[measured] In2VO5 (orthorhombic, Pnma, 32 atoms per cell, 290 K, powder x-ray diffraction): cell volume = 371.3 Å³, or 11.60 Å³ per atom
[measured] CaS (rock salt, Fm-3m, 8 atoms per cell, 298 K, X-ray diffraction): cell volume = 184.1 Å³, or 23.02 Å³ per atom
[measured] Li4ZrF8 (Pnma, 52 atoms per cell, 293 K, diffraction): cell volume = 521.5 Å³, or 10.03 Å³ per atom
[measured] ReH5C5NClO4 (P21/c, 68 atoms per cell, 170 K, diffraction): cell volume = 849.4 Å³, or 12.49 Å³ per atom